First-principles data

the learned potential PET-MAD, at its own relaxed structure and not DFT's run on Zr2GeN4 (space group P21/c) finished: V_0 (MLIP-relaxed structure) = 11.66 A^3/atom, formation energy ΔE_f with structures relaxed and evaluated by a machine-learned interatomic potential = -1.135 eV atom⁻¹, MLIP energy above competing phases (MLIP-relaxed structures) = 133 meV/atom
r2SCAN shifted to the HSE06 gap run on Pb3(IO3)2Cl4 (space group C2/c) finished: n(589 nm) at 12° from c = 2.16, RI at 589 nm (along b) = 2.18, refractive index at 589 nm in a direction 40° from the a axis = 2.24
DFT (PBEsol) run on Ir13Al12Si16 (space group Pm-3m) finished: formation enthalpy = -0.68 eV atom⁻¹
DFT (r2SCAN) run on MgMnIr2 (space group P4/mmm) finished: (ρλ)_max (worst transport axis) = 17.3 ×10⁻¹⁶ Ω m²
r2SCAN+rVV10 with HSE06 band edges run on monolayer ZrNI stacked on monolayer MoSe2 (remark: this method failed a lab check: barrier for holes) finished: valence band discontinuity ΔE_v (positive if higher in MoSe2) = -0.225 eV
DFT (r2SCAN) run on La4GaSi3 (space group Pmm2) finished: main component V_zz of the EFG tensor at Ga = 3.97 ×10²¹ V/m², asymmetry parameter η of the Ga EFG tensor = 0.93, magnitude of e²qQ/h at the Ga site = 16.4 MHz, maximum gallium nuclear quadrupole resonance (NQR) frequency = 9.33 MHz
PET-OMat-S (machine-learned potential) run on LaCo2PtAl2 (space group Cccm) (remark: doubtful: the cell and its end members may not have kept one structure) finished: mixing energy relative to LaPt3Al2 and LaCo3Al2 in the P6/mmm structure = -32.43 meV/atom
HSE06 with spin–orbit coupling run on La6MgGe2S14 (space group P3), mobile electrons finished: S (900 K, doping 1e+18 cm⁻³) = -656 μV/K, S (900 K, doping 1e+19 cm⁻³) = -458 μV/K, S (900 K, doping 1e+20 cm⁻³) = -261 μV/K, S (900 K, doping 1e+21 cm⁻³) = -85 μV/K
B1WC run on Zn2Hg3SeTe4 (space group C2) (remark: doubtful: it includes the strain energy of another functional's geometry) finished: mixing energy relative to Zn5SeTe4 and Hg5SeTe4 in the I-4 structure = 4.095 meV/atom
DFT (r2SCAN) run on Nb3Mo (space group Fm-3m) finished: formation enthalpy = -0.05 eV atom⁻¹
DFT (r2SCAN) run on ZrCd (space group P4/nmm) finished: optical absorption per unit volume of a small spherical particle in water between 400 and 700 nm = 14 μm²/μm³, optical absorption per unit volume of a small spherical particle in water between 700 and 1350 nm = 5.1 μm²/μm³
DFT (r2SCAN) run on Ti8Ga4CN3 (space group P-3m1) finished: main component V_zz of the EFG tensor at C = 0.30 ×10²¹ V/m², asymmetry parameter η of the C EFG tensor = 0.00
r2SCAN+D3(BJ) run on Zr2TiSe3Te3 (space group Cm), two-dimensional crystal, layer number N = 1 finished: cleaving energy = 0.36 J/m²
PBEsol+DMFT run on HfRu2Si2 (space group I4/mmm) finished: largest lasting magnetic moment of any d shell in the paramagnetic regime = 0.000 μB, largest instantaneous d-shell magnetic moment = 1.411 μB, quasiparticle mass renormalisation = 1.066
r2SCAN+rVV10 run on Ag3TiS4 (space group P-43m) finished: mean Ag Bader volume = 22.8 Å³, mean Ti Bader volume = 9.6 Å³, mean S Bader volume = 31.1 Å³
HSEsol run on In3P2As(10-10) (space group P63mc), film thickness 10.9 Å finished: theoretical band-gap energy = 1.41 eV
DFT (r2SCAN) run on Zn2Ge3O8 (space group C2/m), at T = 600 K finished: ω at 50% κ_ph accumulation (100 nm grains) = 84 1/cm, ω at 90% κ_ph accumulation (100 nm grains) = 328 1/cm
DFT (r2SCAN) run on B2 IrAl (space group Pm-3m), at T = 300 K (remark: metallic, and in good metals electrons carry most of the heat; the lattice part leaves out scattering by electrons, so may be too high) finished: electronic thermal conductivity κ_e at room temperature estimated using the Wiedemann-Franz law = 230 W/m·K, κ_lat = 46 W/m·K, lattice thermal conductivity κ_pure of isotopically pure material = 48 W/m·K, phonon thermal conductivity κ_ph in grains of size 100 nm = 26 W/m·K, lattice thermal diffusivity α_L = 17 mm²/s, constant-volume volumetric heat capacity ρc_v = 2.75 MJ/(m³ K), heat-capacity-weighted phonon–phonon linewidth in per cent of frequency = 0.36
DFT (r2SCAN) run on Li2BrCl (space group P-4m2) finished: CBM effective mass = 0.49 mₑ
DFT (r2SCAN) run on PrZnSn (space group P63/mmc) finished: ε_2 at 3 eV excluding the intraband (Drude) term = 15, ε_2 at 5 eV excluding the intraband (Drude) term = 8.5
DFT (r2SCAN) run on Ta3B4 (space group Immm), XPS Ta 4f signal, reference: tantalum, in space group 229 finished: Fermi-referenced E_B = 23.03 eV, core-level ΔE_b = 1.43 eV, initial-state CLS = 1.24 eV, final-state screening contribution to the chemical shift = 0.19 eV
r2SCAN+U run on Sr6YFe(BO3)6 (space group R-3) finished: Fe local moment = 4.05 μB
DFT (r2SCAN) run on In2BP3O12 (space group P63/m) finished: volume per atom = 12.6 A^3/atom [experimental value: volume = 12.42 Å³/atom (293 K, diffraction)]
DFT (r2SCAN) run on CuRhSnS4 (space group Imma) finished: formation enthalpy = -0.59 eV atom⁻¹
MACE-MPA-0 (machine-learned potential) run on Sn2CdS3 (space group I4/mmm), ordered variant in I4mm finished: energy relative to the I4/mmm ordering = 0.000 meV/atom
DFT (r2SCAN) run on MgHg3S4 (space group P-43m) (remark: signs depend on the cell's orientation) finished: second-order NLO tensor element d14 = 45.7 pm/V
HSE06 with spin–orbit coupling run on In2TeSe (space group P-6m2) finished: intrinsic electrical conductivity in the a direction divided by the relaxation time at room temperature = 6.6e-06 ×10¹⁸ per Ω m s, intrinsic electrical conductivity in the a direction divided by the relaxation time at 600 K = 0.0058 ×10¹⁸ per Ω m s, intrinsic electrical conductivity in the a direction divided by the relaxation time at 900 K = 0.072 ×10¹⁸ per Ω m s, undoped electrical conductivity over relaxation time along the c axis at room temperature = 1.7e-05 ×10¹⁸ per Ω m s, undoped electrical conductivity over relaxation time along the c axis at 600 K = 0.013 ×10¹⁸ per Ω m s, undoped electrical conductivity over relaxation time along the c axis at 900 K = 0.14 ×10¹⁸ per Ω m s
DFT (r2SCAN) run on Au4Zn2AlSn (space group R-3m) finished: (ρλ)_max (worst transport axis) = 9.74 ×10⁻¹⁶ Ω m²
DFT (r2SCAN) run on Pt3Ni5GeSi3 (space group Pm), neutral interstitial O atom, supercell size: 24 atoms, reference: pure elements finished: E_form = 0.84 eV
DFT (r2SCAN) run on Ni5Ga3 (space group Cmmm), Al replacing Ga (next to 4 Ga and 8 Ni), on 1 of 12 sublattice sites finished: lattice parameter along the a axis = 6.683 Å, lattice constant b = 7.428 Å, length of lattice vector c = 3.700 Å, average distance from the impurity site to the 12 nearest atoms = 2.552 Å, atomic volume change ΔΩ/Ω_0 = -0.127 %
r2SCAN with HSE06 band edges run on LaBiCu2O2S2 (space group P4mm), Sn on Bi's site, in the growth that favours it most finished: E_form at the VBM (q = 0) = 2.20 eV, E_form at the VBM (q = -1) = 2.23 eV
DFT (r2SCAN) run on Zn2MnTa2O8 (space group C2/c) finished: formation enthalpy = -2.50 eV atom⁻¹